{"formula": "B1 Mn1", "sg": "I4_1/amd, no. 141", "xc": "DFT-PBE", "shear modulus [GPa]": 177, "Young's modulus [GPa]": 429}
{"formula": "Na13 Ni7 O20", "sg": "P1, no. 1", "xc": "r2SCAN+U", "calculated band gap [eV]": 0.49}
{"formula": "tetragonal Na3PS4", "sg": "P-421c", "xc": "DFT-r2SCAN", "volume [Å³/atom]": 21.3, "observed": "volume = 21.44 Å³/atom (300 K, diffraction)"}
{"formula": "Mg2SSe", "sg": "P3m1", "case": "(11-20) surface, 4.1 Å film", "xc": "DFT-HSE06", "surface electron affinity [eV]": 2.96}
{"formula": "cubic Laves phase SrIr2 (111) surface", "xc": "DFT-r2SCAN", "surface energy [J/m2]": 1.26}
{"formula": "Al1 Li1 S2", "sg": "R-3m, no. 166", "xc": "r2SCANh", "magnetic moment [μB/atom]": 0.00}
{"formula": "VV (q = 0) in 3C-SiC with one back Sn and strain components (−2%, −0.5%, −1.25%)", "xc": "r2SCAN energies of spin-polarised determinants", "zero-spin state above the triplet [eV]": 0.16}
{"formula": "Ag1 Co1 F6", "sg": "P-1, no. 2", "xc": "r2SCAN+rVV10", "formation energy [eV/atom]": -1.68}
{"formula": "Fe2 Pd1 Ru1", "sg": "P4/mmm, no. 123", "xc": "WC", "remark": "not the ground state", "magnetic moment [μB/atom]": 1.67}
{"formula": "zinc-blende GaAs", "case": "(001) in-plane biaxial strain of +4.5%, no out-of-plane cell relaxation", "xc": "DFT-PBEsol", "energy relative to the unstrained cell [meV/atom]": 39.01, "mean in-plane stress, positive in tension [GPa]": 5.691}
{"formula": "Ge1 Ni4 Zn3", "sg": "Im-3m, no. 229", "xc": "r2SCAN, for the best-conducting or the mean polarisation", "remark": "above a zero of ε1 at 2.83 eV that is too damped to count", "energy of the lowest plasmon for the best-conducting or the mean polarisation [eV]": 16.21}
{"formula": "Cu1 Zr2", "sg": "I4/mmm, no. 139", "xc": "DFT-r2SCAN", "calculated band gap [eV]": 0.00, "observed": "band gap = 0 eV (a metal, no gap)"}
{"formula": "Hf2Ga3", "sg": "Fdd2", "xc": "DFT-r2SCAN", "density [g/cm³]": 10.83, "energy above competing phases [meV/atom]": -18, "cohesive energy [eV/atom]": 4.81, "states at Fermi level [per eV per atom]": 0.42}
{"formula": "AlCu", "sg": "Pmma", "xc": "DFT (LDA)", "density of states within about 0.2 eV of the Fermi level [states/eV per atom]": 0.193}
{"formula": "Cu2 Re1 Sc1 Zr2", "sg": "P-3m1, no. 164", "xc": "DFT-r2SCAN", "magnetic moment [μB/atom]": 0.00}
{"formula": "half-Heusler TiNiGe", "sg": "F-43m", "xc": "PET-OMAD-S (machine-learned potential)", "longitudinal speed of sound in a polycrystal [km/s]": 6.173, "transverse speed of sound in a polycrystal [km/s]": 3.486, "elastic Debye temperature [K]": 472.5}
{"formula": "Ca2H3PO6", "sg": "P-62m", "xc": "PBEsol+D3(BJ)-ATM", "mean electronic relative permittivity": 3.276, "long-wavelength refractive index (mean over directions)": 1.810, "birefringence (extraordinary less ordinary index)": 0.017}
{"formula": "As1 Ga1 O4", "sg": "I4_1md, no. 109", "xc": "DFT-HSE06", "calculated least direct gap [eV]": 2.39}
{"formula": "FeBe3", "sg": "Pm-3m", "xc": "DFT-PBE", "density [g/cm³]": 4.03, "energy above competing phases [meV/atom]": 3, "cohesive energy [eV/atom]": 4.23, "states at Fermi level [per eV per atom]": 0.28}
{"formula": "Bi2 O7 Se2 Th3", "sg": "R-3m, no. 166", "xc": "r2SCAN+rVV10", "density [g/cm³]": 9.03, "energy above competing phases [meV/atom]": 28, "cohesive energy [eV/atom]": 6.52}
{"formula": "TlCoO2", "sg": "I-42d", "xc": "r2SCAN+rVV10", "density [g/cm³]": 8.05, "energy above competing phases [meV/atom]": 137, "cohesive energy [eV/atom]": 4.25, "states at Fermi level [per eV per atom]": 0.05}
{"formula": "TiTaMo2", "sg": "Fm-3m", "xc": "EAM (force field)", "longitudinal speed of sound in a polycrystal [km/s]": 5.494, "transverse speed of sound in a polycrystal [km/s]": 2.856, "elastic Debye temperature [K]": 373.8}
{"formula": "Ba2PI", "sg": "R-3m", "xc": "DFT-r2SCAN", "density [g/cm³]": 4.40, "energy above competing phases [meV/atom]": -89, "cohesive energy [eV/atom]": 3.89, "observed": "density = 4.48 g/cm³ (anti-α-NaFeO2 type)"}
{"formula": "fluorite-type CoSi2", "sg": "Fm-3m", "case": "at 15 GPa", "xc": "DFT-r2SCAN", "electron-phonon coupling constant λ": 0.348, "electrons' mean free path at 300 K [nm]": 13.19}